Simulation summary

crystal & symmetry & case & method & remark & result & measured \\
\hline
CaZnOSe & Pnma & - & r2SCAN & - & average volume per atom 19.0 A^3/atom & - \\
Zn$_{3}$Hg$_{2}$S$_{4}$Te & Imm2 & (001)-plane biaxial strain: -0.8% & r2SCAN & - & energy difference ΔE with respect to the unstrained lattice 0.669 meV/atom; average in-plane normal stress (+ tensile, − compressive) -0.528 GPa & - \\
P-3m1 CaMg2Sb2(0001) on F-43m InSb(111)A & - & - & r2SCAN+rVV10 with HSE06 band edges & - & VBM of CaMg$_{2}$Sb$_{2}$ relative to InSb 0.0899 eV & - \\
Ba$_{2}$MnO$_{3}$ & C2/c & 300 K & r2SCAN+U & - & phononic part of the thermal conductivity for heat flow along the crystallographic a axis 1.7 W m-1 K-1; lattice thermal conductivity along [010] 1.9 W m-1 K-1; lattice thermal conductivity along the c axis 2.1 W m-1 K-1 & - \\
TiTcO$_{4}$ & P1 & - & r2SCAN+U & - & shear modulus of elasticity 95 GPa; elastic modulus 253 GPa & - \\
PuPd & Pnma & - & r2SCAN & - & L* value 78; CIE a* -1; CIELAB b* 5; C* 6 & - \\
ordered Mg$_{0.2}$Cd$_{0.8}$S & I$\bar{4}$ & S-on-Cd antisite (S$_{Cd}$) & r2SCAN+rVV10 with HSE06 band edges & - & (-/2-) CTL above the VBM 2.11 eV; (-/2-) CTL below the CBM 0.48 eV & - \\
wurtzite ZnS & P63mc & - & LAK & - & rigidity modulus μ of the isotropic aggregate 39.6 GPa; Young's modulus (isotropic average) 102 GPa; ν$_{iso}$ 0.286; stiffness matrix element C11 140 GPa; stiffness matrix element C12 58.3 GPa; stiffness matrix element C13 40.7 GPa & shear modulus = 33.3 GPa (single crystal), Young's modulus = 87.3 GPa (single crystal), Poisson's ratio = 0.31 (single crystal), C11 = 122 GPa (single crystal, ultrasonic), C12 = 66.3 GPa, C13 = 50.9 GPa \\
CsK$_{2}$AgBr$_{4}$ & Cmcm & - & r2SCAN + spin-orbit coupling & - & valence-band spin splitting 0.00 meV; valence-band linear Rashba/Dresselhaus spin-splitting coefficient 0.00 eV Å; conduction-band spin splitting Δ$_{c}$ 0.00 meV; conduction band spin splitting parameter α$_{c}$ 0.00 eV Å & - \\
Cu$_{2}$SnSiH$_{12}$ & P$\bar{1}$ & - & r2SCAN & - & average volume per atom 9.4 A^3/atom & - \\
Ac5Np2O12 & P1 & - & r2SCAN+U & - & total spin moment M$_{spin}$ with spin–orbit coupling (SOC) 4.72 μB per formula unit & - \\
Co$_{5}$ZnAl$_{2}$B$_{2}$ & P4/mbm & - & r2SCAN & - & plasma frequency ω$_{p}$ 2.60 eV; √⟨v_F²⟩ 3.14 ×10⁵ m/s; electrical resistivity times electron MFP 24.4 ×10⁻¹⁶ Ω m²; smallest intraband plasma frequency 1.85 eV; plasma frequency along the direction where it is highest 3.67 eV; resistivity–mean free path product along the best axis 12.6 ×10⁻¹⁶ Ω m² & - \\
Fe$_{4}$Rh$_{3}$Pd & Im$\bar{3}$m & (321)-oriented surface & r2SCAN & - & surface formation energy 2.13 J/m2 & - \\
pyrochlore calcium pyrotantalate & - & under uniaxial strain of -1.6% in the [111] direction & r2SCAN & - & theoretical band gap 2.68 eV & - \\
CdGa$_{2}$SiAs$_{4}$ & I$\bar{4}$2m & - & MACE-MPA-0 (machine-learned potential) & - & Hill-averaged shear modulus G$_{H}$ 26.07 GPa; Hill Young's modulus E$_{H}$ 68.71 GPa; stiffness matrix element C11 84.76 GPa; stiffness matrix element C12 53.71 GPa; stiffness matrix element C13 51.52 GPa; stiffness matrix element C33 82.64 GPa & - \\
BaSr$_{2}$InO & P4/mmm & - & r2SCAN+rVV10 & - & average volume per atom 29.5 A^3/atom & - \\
MoIr$_{2}$Co & Amm2 & substitutional Fe impurity at the Ir site (Fe$_{Ir}$) (site 2 of 3), 1-in-16 replacement & PBEsol & - & mean density of states in a window of roughly ±0.4 eV centred on E$_{F}$ 0.754 states/eV per atom; spin polarization near the Fermi level 2.69 %; total magnetic moment per cell 3.771 μ_B; highest spin magnetic moment among all atomic sites 0.724 μ_B & - \\
CsCl-type NdCd (100)/spinel ZnRh$_{2}$O$_{4}$ (100) & - & - & r2SCAN+rVV10 with HSE06 band edges & this method failed a lab check: a barrier's change between two metals on one substrate; 4f levels left out & n-type Schottky barrier height 1.09 eV; p-type Schottky barrier height 1.84 eV & - \\
Cd$_{4}$BeSe$_{5}$ & I$\bar{4}$ & - & r2SCAN and r2SCAN+rVV10 & - & maximum Pockels coefficient r$_{max}$ 3.49 pm/V; largest product of the cubed refractive index and the Pockels coefficient 56.1 pm/V; maximum n³r/ε with ε along the applied field 5.75 pm/V & - \\
C$_{10}$H$_{11}$ClN$_{3}$O$_{4}$P & P$\bar{1}$ & - & HSE06 & - & theoretical band gap 3.54 eV & - \\
magnesium orthogermanate & Fd$\bar{3}$m & - & r2SCAN, quasi-harmonic to first order & - & α$_{V}$/3 at room temperature (r2SCAN) 6.8 10⁻⁶/K; r2SCAN average linear TEC in the range 300–1000 K 8.8 10⁻⁶/K; Grüneisen γ (300 K, r²SCAN) 1.20; isochoric temperature derivative of pressure at room temperature from r2SCAN 3.49 MPa/K & - \\
Pt$_{2}$SnSe$_{6}$ & C2/m & - & r2SCAN+rVV10 & - & zz component of the Sn electric-field-gradient tensor in its principal axis system -4.33 ×10²¹ V/m²; Sn-site field-gradient asymmetry parameter 0.96 & - \\
LiSc5P4S2 & R-3m & - & r2SCAN & - & ρ 3.11 g/cm^3; signed distance to the hull of all other phases (positive above) 20 meV/atom; N(E$_{F}$) 0.09 per eV per atom & - \\
Y$_{2}$Pt$_{4}$CuAl$_{3}$ & P$\bar{4}$m2 & - & r2SCAN & - & reflectance at a wavelength of 450 nm 46 %; reflectance at a wavelength of 550 nm 54 %; reflectance at a wavelength of 633 nm 63 %; reflectance at a wavelength of 650 nm 64 % & - \\
Sr2PtZnN & P21/m & - & r2SCAN & - & distance between the nearest zinc and nitrogen atoms 1.89 angstrom; distance between the nearest platinum and zinc atoms 2.46 angstrom; distance between the nearest strontium and nitrogen atoms 2.50 angstrom & - \\
WOF$_{3}$ & P2$_{1}$2$_{1}$2$_{1}$ & - & HSE06 & - & theoretical direct band gap 1.17 eV & - \\
low-temperature phase MnBi & P63/mmc & - & r2SCAN & - & bulk elastic modulus 49 GPa & - \\
Sc$_{2}$Ru$_{3}$Cu & R$\bar{3}$m & - & r2SCAN & - & plasma frequency ω$_{p}$ 4.05 eV; √⟨v_F²⟩ 3.25 ×10⁵ m/s; electrical resistivity times electron MFP 11.2 ×10⁻¹⁶ Ω m²; smallest intraband plasma frequency 3.27 eV; plasma frequency along the direction where it is highest 4.39 eV; resistivity–mean free path product along the best axis 9.67 ×10⁻¹⁶ Ω m² & - \\
MgNb$_{2}$Ir$_{3}$ & P4/mmm & - & r2SCAN & - & partial DOS of Nb 4d states at E$_{F}$ per eV and Nb atom 1.26; partial DOS of Ir 5d states at E$_{F}$ per eV and Ir atom 0.49 & - \\
Na2BeF4 & P21/c & electrons & r2SCAN + spin-orbit coupling & - & (PF/τ)_max (300 K) 3.4 ×10¹⁰ W/(m K² s); (PF/τ)_max (600 K) 9.3 ×10¹⁰ W/(m K² s); (PF/τ)_max (900 K) 17 ×10¹⁰ W/(m K² s) & - \\
Mg$_{2}$CdTe$_{3}$ & Cc & - & r2SCAN+rVV10 & - & bulk elastic modulus 40 GPa & - \\
HfSiO4 & I41/amd & P on Si's site & r2SCAN & some electrons of P_Si(-5) may be the host's own; P_Si(-5) may not be converged & metastable (4-/5-) CTL above the VBM 5.66 eV & - \\